Computed values

Compound, Space group, System, experiment, Functional, "Coherence fraction κ_C/κ_L at 300 K (MLIP, BTE) [%]", "Four-phonon scattering fraction for heat-carrying phonons at 300 K (BTE, MLIP) [%]", Thermal-conductivity-weighted median phonon mean free path at 300 K from the BTE with a machine-learning interatomic potential [nm], "Lattice thermal conductivity κ_a at 300 K (Boltzmann transport, ML potential) [W/m·K]", "Lattice contribution to the thermal conductivity along b at 300 K (Boltzmann transport, ML interatomic potential) [W/m·K]", Phonon thermal conductivity along the c axis at 300 K from the BTE with an ML potential [W/m·K]
BaCu2O2, "I41/amd, tetragonal", temperature: 300, -, "Boltzmann equation in PET-MAD, on a structure that the potential relaxed and DFT didn't", 13.07, 16.4, 8.9, 2.74, 2.74, 1.86
TmCuTe2, "P3m1, trigonal", "temperature: 300, grain: 20", -, "Boltzmann equation in PET-OMat, on a structure that the potential relaxed and DFT didn't", 4.00, 16.0, 56.3, 2.39, 2.39, 2.09
Cu3WO6, "Pa-3, cubic", temperature: 300, -, "Boltzmann equation in PET-OMat, on a structure that the potential relaxed and DFT didn't", 36.92, 18.1, 24.2, 1.22, 1.22, 1.22
TlCuCdSiS4, "P31, trigonal", temperature: 300, -, "Boltzmann equation in PET-MAD, on a structure that the potential relaxed and DFT didn't", 24.90, 12.1, 37.8, 0.65, 0.65, 0.75
LiMgAlF6, P42nm, temperature: 300, -, "Boltzmann equation in PET-MAD, on a structure that the potential relaxed and DFT didn't", 11.00, 7.0, 18.5, 7.11, 7.11, 6.95
Bi2Se3, "R-3m, rhombohedral", temperature: 300, "thermal conductivity = 1.63 W/(m K) (roughly, in the basal plane, the lattice's part, at room temperature, on a bulk sample), thermal conductivity = 2.4 W/(m K) (tetradymite, 300 K)", "Boltzmann equation in PET-MAD, on a structure that the potential relaxed and DFT didn't", 8.05, 8.3, 26.5, 2.40, 2.40, 0.77